crystal	symmetry	case	expt.	method	volume [Å³/atom]
BaPdZnIn	R3m, rhombohedral	-	-	AM05	26.1
CaCu3Cr2Sb2O12	Pn-3	-	-	r²SCAN+U	10.4
Cd5HgO6	C2/m	+0.8% biaxial strain in the (001) plane	-	DFT (PBEsol)	13.3
Ti₈Ir	I4/mmm, tetragonal	at 4 GPa	-	DFT (r2SCAN)	16.0
Ni₃Al₂Sn	P3̄m1, trigonal	-	-	MACE-MPA-0 (machine-learned potential)	13.3
Au₂SnBi	P6̄m2, hexagonal	P-6m2 order with 50% unlike pairs	-	PET-OMat-S (machine-learned potential)	25.2
Sc2GaSb	Cmcm	-	-	DFT (r2SCAN)	22.8
rhombohedral LaGaO₃	-	-	volume = 11.91 Å³/atom (diffraction)	DFT (r2SCAN)	11.8
RbTl₂LaSeS₂	P2₁/m, monoclinic	-	-	r²SCAN+rVV10	33.1
zinc blende AlN	-	-	AlN (P63mc): volume = 10.43 Å³/atom (diffraction)	r²SCAN+rVV10	10.4
HfTi₃Cu₂	P4mm, tetragonal	-	-	r²SCAN+SOC	16.0
NbS₂Cl₂	C2/m, monoclinic	-	volume = 21.90 Å³/atom (diffraction)	r²SCANh	23.0
Ir₇Ni	Fm3̄m, cubic	-	-	SCAN+rVV10	13.3
Hg₃CdS₄	I4̄2m, tetragonal	-	-	r²SCAN+rVV10	25.4
NbMo₂O₆	P4₂/mnm, tetragonal	-	-	DFT (r2SCAN)	11.5
La₂GeSe	P4/mmm, tetragonal	-	-	r²SCAN+rVV10	29.3